DFT results

DFT (r2SCAN) run on Au2GeSTe2 (space group P3m1), on the lattice of In2GeSTe2 finished: calculated bandgap energy = 0.00 eV
r2SCAN+D4 run on ordered In₀.₂₅Al₀.₇₅Bi (space group Cm) finished: calculated bandgap energy = 0.00 eV
hybrid DFT (HSE06) run on KLi2SnF8 (space group P-1) finished: calculated bandgap energy = 4.30 eV
hybrid DFT (HSE06) run on K2PbPuS4 (space group P2/m) finished: calculated bandgap energy = 0.98 eV
BEEF-vdW run on Cs₂AgAuTe₂ (space group P6̄m2), ε = +1% along [0001], all other strain components zero finished: calculated bandgap energy = 0.00 eV
hybrid DFT (HSE06) run on CeZrPd₂Sb₂ (space group C2/m), +1.5% [112̄0] uniaxial strain finished: calculated bandgap energy = 0.00 eV
hybrid DFT (HSE06) run on ordered Mo₀.₃₇₅W₀.₆₂₅ (space group Cmmm) finished: calculated bandgap energy = 0.00 eV
HSEsol run on scheelite-type barium molybdate (space group I4₁/a) finished: calculated bandgap energy = 5.73 eV [observed: band gap = 4.43 eV (Urbach fit of absorption edge)]
hybrid DFT (HSE06) run on Ni₁₂Pt₂Ge₇ (space group P6̄) finished: calculated bandgap energy = 0.00 eV
DD-RSH-CAM with spin-orbit coupling run on NaInSe2 (space group R-3m), on the r2SCAN structure finished: calculated bandgap energy = 2.23 eV
hybrid DFT (HSE06) run on RuS2 (space group Pnnm) finished: calculated bandgap energy = 1.74 eV [observed: RuS2 (pyrite, Pa-3): band gap = 1.3 eV (indirect, approximate, optical absorption)]
hybrid DFT (HSE06) run on YAsSe₄ (space group P1̄) finished: calculated bandgap energy = 1.33 eV
DFT (r2SCAN) run on V₂Ni₆Ru (space group C2/m) finished: calculated bandgap energy = 0.00 eV
DFT (r2SCAN) run on Sr₄ZnSi₃ (space group Amm2) finished: calculated bandgap energy = 0.00 eV
hybrid DFT (HSE06) run on MgW₀.₂₅Mo₀.₇₅O₄ (space group P2/c), disordered solid solution finished: calculated bandgap energy = 4.07 eV
DFT (r2SCAN) run on KZnGa₂P₃ (space group Ama2) finished: calculated bandgap energy = 0.40 eV